Simulation summary

When Ca3Ir (P42/mnm, tetragonal) is calculated with r2SCAN, the volumetric mass density is 4.38 g/cm3, the atomisation energy per atom is 3.57 eV atom⁻¹ and the total density of states (TDOS) at EF is 0.51 per eV per atom. In the lab, LiInO2 (tetragonal, I41/amd) shows a band gap of 4.0 eV (powder, UV-vis diffuse reflectance). We ran G0W0@r2SCAN on LiInO2 (Pna21) and found that its quasi-particle gap from single-shot GW is 3.80 eV. We ran r2SCAN, of the electrons alone on ThSnO3 (P4/nmm, tetragonal) and found that its birefringence Δn is 0.112 and its refractive index is 2.388. We ran r2SCAN on Si: the Si(001) surface with 3 O and 2 Si added, structure 324311 and found that its net change in energy since the start is -3.34 eV. When MgIr5Be2B2 (Cmmm, orthorhombic) is calculated with r2SCAN, the volumetric mass density is 14.25 g/cm3, the atomisation energy per atom is 6.22 eV atom⁻¹ and the total density of states (TDOS) at EF is 0.32 per eV per atom. We ran WC on Ti2VB6 (R-3m) and found that its N(E) within ~0.4 eV of EF is 0.272 states/eV per atom. When MgZnSe2(11-20) surface (R3m, rhombohedral) (8.2 Å thick film) is calculated with PBEsol, the E_surf is 0.43 J/m2. We ran PET-OMat-S+D3(BJ) (machine-learned potential) on a 2D sheet of Nb2O5 (niobium pentoxide) (P21/m, monoclinic) (2-layer-thick film) and found that its cleavage energy Ecl is 0.54 J/m2.